DFT results

At the DFT-PBE level, Tb2Mo4Al3B6 (R-3m) shows a crystallographic density Dx of 7.16 g/cm3, an energy relative to competing phases of -36 meV per atom and a Fermi-level density of states of 0.54 per eV per atom.
At the revPBE+D3(BJ) level, anatase-type tin dioxide (under biaxial strain of +2.4% in the (001) plane, other dimensions fixed) shows a static dielectric constant ε0 of 11.1. As measured, unstrained SnO2 (cassiterite, P42/mnm) has a static permittivity of 14 (natural mineral, dielectric-liquid separation method).
At the DD-r²SCANH with spin-orbit coupling level, NaSnP (P6_3mc) shows a DD-r²SCANH Eg(min. direct) − Eg(fundamental) of 0.81 eV.
At the r²SCAN, at 300 K with vibrations level, D022 NbAl3 (I4/mmm) shows a V(300 K) from r2SCAN with phonon contributions of 15.92 Å3/atom.
At the DFT-PBEsol level, KSnBi (P6_3mc) shows a C44 of 12.60 GPa, a Poisson's ratio (Voigt–Reuss–Hill average) of 0.258, a polycrystalline longitudinal sound velocity of 2.653 km/s, a speed of sound (shear waves, polycrystal) of 1.514 km/s and a ΘD (elastic) of 149.3 K.
According to hybrid DFT (HSE06), Al2GaN3 (P-3m1) has a computed Eg of 4.06 eV. In the lab, Al2GaN3 (alloy, P63mc) shows a band gap of 4.87 eV (film, optical transmittance and reflectance).
According to LDA (VWN), WC-type niobium nitride (at a pressure of 4.5 GPa) has a density of states within about 0.2 eV of the Fermi energy of 0.123 states/eV per atom.
At the DFT-PBEsol level, NaLi3F4 (Pm-3m) shows a mean atomic volume of 9.4 Å3/atom.
According to PBEsol+DMFT at 600 K, CoCrO(PO4) (C2/c) (double counting: following, kelvin: 600) has a percentage of magnetic-ion-derived states at the poorer edge of the DMFT gap Eg, reported as 0 if Eg is zero or set by a wide band of 51 %.
According to r²SCAN+rVV10, Y2GeI2 (P-3m1) has a crystallographic density Dx of 5.14 g/cm3, an energy relative to competing phases of -56 meV per atom and a crystal binding energy relative to isolated atoms of 4.58 eV/atom.
According to DFT (r2SCAN), MgSn2F6 (P3m1) has a r2SCAN high-frequency relative permittivity of 2.90.
At the DFT-PBE level, TaW2Mo2N5 (P3m1) shows an a-axis lattice constant of 2.893 angstrom and a length of lattice vector c of 14.36 angstrom.
At the DFT (r2SCAN) level, Ra2SnO4 (I4/mmm) shows a formation enthalpy of -2.49 eV/atom.
At the an optimally tuned hybrid with spin-orbit coupling level, lithium antimonate (R-3) shows a computed Eg of 6.11 eV.
According to DFT-PBE, zirconium germanate (P-42_1m) has an ε_inf of 5.02, a minimum optical phonon frequency at q = 0 of 82 cm⁻¹ and a frequency of the highest optical mode at the Γ point (LO–TO splitting included) of 768 cm⁻¹.
At the DFT-PBE level, hcp cadmium shows a resistivity–mean free path product in the basal plane of 10.43 10⁻¹⁶ Ω m² and a c-axis resistivity–mean free path product of 10.66 10⁻¹⁶ Ω m².